{"compound": "NiAu2AlO6", "space_group": "No. 15", "method": "r2SCAN+U", "Pugh ratio (K/G)": 2.28, "longitudinal sound velocity [km/s]": 5.47, "shear sound velocity [km/s]": 2.88, "Debye-averaged speed of sound [km/s]": 3.22, "Debye temperature TD [K]": 430, "minimum lattice thermal conductivity κ_min [W/m-K]": 1.3}
{"compound": "Sr2TeS", "space_group": "No. 123", "method": "r2SCAN+rVV10", "tellurium 5s occupation number per atom": 1.8, "band center ε_5s − E_VBM of occupied Te states [eV]": -9.78, "tellurium 5p occupation number per atom": 5.5, "band center ε_5p − E_VBM of occupied Te states [eV]": -1.37, "sulfur 3p occupation number per atom": 5.5, "band center ε_3p − E_VBM of occupied S states [eV]": -1.09}
{"compound": "η-AuSn4", "space_group": "No. 68", "system": "+3% strain along [100], no Poisson relaxation", "method": "PBEsol", "softest optical mode frequency at q = 0 (negative if unstable) [cm⁻¹]": 28.80}
{"compound": "CsLiZn2Cl6", "space_group": "No. 15", "method": "r2SCAN+rVV10", "calculated direct gap Eg^dir [eV]": 4.69}
{"compound": "Li2UGeTe4", "space_group": "No. 10", "method": "r2SCAN+rVV10", "unsigned on-site spin magnetic moment (U, w/ SOC) [μ_B]": 2.02}
{"compound": "Nb3Si2", "space_group": "P4/mbm", "method": "MS-B86bl", "atomic volume [Å^3/atom]": 15.8}
{"compound": "Sr2Cu2TeO6Br2", "space_group": "No. 14", "method": "r2SCAN", "rms atomic displacement of strontium per Cartesian direction at 298 K [angstrom]": 0.115, "rms atomic displacement of copper per Cartesian direction at 298 K [angstrom]": 0.085, "rms atomic displacement of tellurium per Cartesian direction at 298 K [angstrom]": 0.070, "rms atomic displacement of bromine per Cartesian direction at 298 K [angstrom]": 0.135, "rms atomic displacement of oxygen per Cartesian direction at 298 K [angstrom]": 0.090}
{"compound": "SrMg30MnO32", "space_group": "No. 123", "method": "r2SCAN+U", "average electron effective mass [m0]": 0.37}
{"compound": "Ba2CuO2F2", "space_group": "No. 139", "method": "r2SCAN", "shortest Cu–O bond length [angstrom]": 2.04, "shortest Ba–F bond length [angstrom]": 2.62}
{"compound": "orthorhombic lead(II) oxide (100)/trigonal CaMg2Sb2(10-11)", "method": "r2SCAN+rVV10 with HSE06 band edges", "valence band step from CaMg2Sb2 to PbO [eV]": -2.04, "conduction band step from CaMg2Sb2 to PbO [eV]": -0.320}
{"compound": "Ca3Rh3Ge8", "space_group": "No. 12", "method": "r2SCAN", "atomic volume [Å^3/atom]": 18.6}
{"compound": "BaCuSi2As3", "space_group": "No. 62", "method": "r2SCAN", "avg. Bader vol. (Ba) [Å3]": 27.7, "avg. Bader vol. (Cu) [Å3]": 15.0, "avg. Bader vol. (Si) [Å3]": 13.8, "avg. Bader vol. (As) [Å3]": 30.5}
{"compound": "amorphous MgAl2O4", "system": "W on Al's site, mean over sites", "method": "HSE06", "remark": "this method missed its lab check; a learned potential made the glass; often inside a band", "vertical level position in the gap measured from EV, charge change +1 to 0 [eV]": 5.37, "vertical charge transition level below the CBM, charge +1 to 0 [eV]": -0.20}
{"compound": "Ba3Pt7B2", "space_group": "No. 166", "method": "r2SCAN", "elastic stiffness C11 [GPa]": 210, "elastic stiffness C12 [GPa]": 86.5, "elastic stiffness C13 [GPa]": 81.7, "elastic stiffness C33 [GPa]": 190, "elastic stiffness C44 [GPa]": 36.5, "elastic stiffness C14 [GPa]": 5.3}
{"compound": "SnSi2S6", "space_group": "No. 15", "system": "T/K = 300", "method": "r2SCAN", "50% thermal conductivity accumulation frequency [cm⁻¹]": 37, "90% thermal conductivity accumulation frequency [cm⁻¹]": 112}
{"compound": "Pb4V2O4(Se2O5)(SeO3)4", "space_group": "Fdd2", "method": "r2SCANh", "cell parameter a [angstrom]": 12.304, "b lattice parameter [angstrom]": 25.003, "cell parameter along the c axis [angstrom]": 13.080, "experimental value": "a = 12.215, b = 25.029, c = 13.015 Å (296 K, diffraction, on the paper's own axes)"}
{"compound": "PtGa2 on β-Ga2O3(100)", "method": "r2SCAN", "interfacial energy [J/m2]": 1.07}
{"compound": "SrNiIrAl5", "space_group": "No. 44", "method": "r2SCAN", "unscreened Drude plasma energy [eV]": 4.57, "minimum principal-axis bare plasma energy ħω_p,min [eV]": 3.68, "lowest plasmon energy ħω_pl [eV]": 15.01, "localised surface plasmon Q factor (−ε1/ε2) for 633 nm light": 0.37, "fraction of incident sunlight absorbed by an opaque specimen [%]": 39, "fraction of daylight transmitted by a 10-nm-thick film [%]": 34}
{"compound": "PaN", "space_group": "Fm-3m", "method": "r2SCAN", "critical tensile strain εc at peak stress [%]": 12, "ideal tensile strength along ⟨100⟩ [GPa]": 28.2}
{"compound": "HfCrN", "space_group": "P4/nmm", "system": "+1% uniaxial strain along [001]", "method": "rMS-RPBEl", "atomic volume [Å^3/atom]": 11.8}
{"compound": "SrRh5P3", "space_group": "No. 63", "method": "r2SCAN", "unscreened Drude plasma energy [eV]": 2.05, "minimum principal-axis bare plasma energy ħω_p,min [eV]": 1.88, "lowest plasmon energy ħω_pl [eV]": 17.54, "fraction of incident sunlight absorbed by an opaque specimen [%]": 46, "fraction of daylight transmitted by a 10-nm-thick film [%]": 21, "hyperbolic bandwidth [eV]": 0.00}
{"compound": "ZrSiS", "space_group": "P4/nmm", "method": "r2SCAN", "ωp [eV]": 2.5, "rms Fermi velocity √⟨v_F²⟩ [×10⁶ m/s]": 0.61, "Fermi-level density of states g(EF) summed over spin [per eV per atom]": 0.11, "λ": 0.11, "electron–phonon transport coupling constant λtr": 0.12, "energy below which phonons contribute 50% of the transport coupling constant λtr [meV]": 32, "experimental value": "plasma energy = 1.08 eV (along c, by polarised reflectivity)"}
{"compound": "RaSrBr4", "space_group": "R-3m", "method": "HSE06", "calculated E_gap [eV]": 5.24}
{"compound": "KCoUSe3", "space_group": "No. 63", "system": "T/K = 300", "method": "r2SCAN+rVV10", "median speed of the phonons responsible for heat conduction along the hardest heat-flow direction [km/s]": 1.1, "median lifetime of phonons carrying heat along the worst-conducting direction [ps]": 23}
{"compound": "MnPd3Zn", "space_group": "No. 63", "method": "r2SCAN", "ΔEf [eV/atom]": -0.49}
{"compound": "Bi2Si2O7", "space_group": "C2/m", "method": "B3LYP", "calculated direct gap Eg^dir [eV]": 3.93, "ρ [g/cm³]": 6.19, "decomposition energy ΔEd (compound minus competing phases) [meV/atom]": 57}
{"compound": "Eu(BH4)2 (europium borohydride)", "space_group": "No. 60", "method": "r2SCAN", "ΔEf [eV/atom]": -0.40}
{"compound": "AlB2-type gadolinium diboride", "method": "r2SCAN", "magnetic moment per atom [μB per atom]": 2.47}
{"compound": "CrV2WN4", "space_group": "P3m1", "system": "P3m1 order with 14% unlike pairs", "method": "PBEsol", "atomic volume [Å^3/atom]": 8.7}
{"compound": "Sr2Sn", "space_group": "No. 62", "system": "p-type transport", "method": "r2SCAN with spin–orbit coupling", "remark": "The undoped crystal's own electrons and holes change the coefficient by 10 μV/K or more up to 10¹⁸ per cm³ at 600 K and up to 10¹⁹ at 900 K, and the second set's often at heavier doping and lower temperature too. Those values, of which some even have their sign reversed, hang on the gap, and on giving electrons and holes the same relaxation time. r2SCAN usually makes a gap too narrow. HSE06 gives these bands a gap of 0.57 eV", "thermoelectric power at 900 K and a carrier density of 1e+18 cm⁻³ [μV/K]": -190, "thermoelectric power at 900 K and a carrier density of 1e+19 cm⁻³ [μV/K]": 163, "thermoelectric power at 900 K and a carrier density of 1e+20 cm⁻³ [μV/K]": 246, "thermoelectric power at 900 K and a carrier density of 1e+21 cm⁻³ [μV/K]": 104}
{"compound": "tetragonal pentatungsten trisilicide (110) on top of α-AlAsO4(01-12)", "method": "r2SCAN+rVV10", "remark": "this method failed a lab check: work of separation", "W_sep [J/m2]": 1.89}
{"compound": "P213 CoSi(110) on P21/m TiS3(001)", "method": "r2SCAN+rVV10", "shortest interatomic distance across the interface [angstrom]": 2.20, "interface dipole potential [eV]": 0.04}